First-principles data

crystal & space group & theory & volume at 300 K with vibrations by PBEsol [Å³ per atom] & experiment \\
\hline
Ca$_5$Ge$_6$Pd$_6$ & Im-3m, cubic & PBEsol, at 300 K with vibrations & 19.63 & volume 19.88 Å³/atom (293 K, diffraction) \\
C$_4$HfNb$_4$Sn & R3m, rhombohedral & PBEsol, at 300 K with vibrations & 13.13 & - \\
AlB$_2$Ti$_2$ & Cmmm, orthorhombic & PBEsol, at 300 K with vibrations & 11.28 & - \\
BePdPt & P4/mmm, tetragonal & PBEsol, at 300 K with vibrations & 12.45 & - \\
ordered Hf$_{0.4}$Zr$_{0.6}$Si & Cmcm, orthorhombic & PBEsol, at 300 K with vibrations & 17.13 & - \\
B$_2$Ir$_3$Tm & P6/mmm, hexagonal & PBEsol, at 300 K with vibrations & 13.17 & - \\
B$_2$BaC$_4$ & Ama2, orthorhombic & PBEsol, at 300 K with vibrations & 13.21 & - \\
CaHg$_2$In$_2$Pd & Pmma, orthorhombic & PBEsol, at 300 K with vibrations & 22.81 & - \\
Al$_8$Mo$_3$ & C2/m, monoclinic & PBEsol, at 300 K with vibrations & 14.99 & - \\
MoP$_2$ & Cmc2$_1$, orthorhombic & PBEsol, at 300 K with vibrations & 14.46 & - \\
Cu2ZnGa & P-3m1 & PBEsol, at 300 K with vibrations & 13.60 & - \\
rhombohedral DyPaN$_{2}$ & R$\bar{3}$m, #166 & PBEsol, at 300 K with vibrations & 14.61 & - \\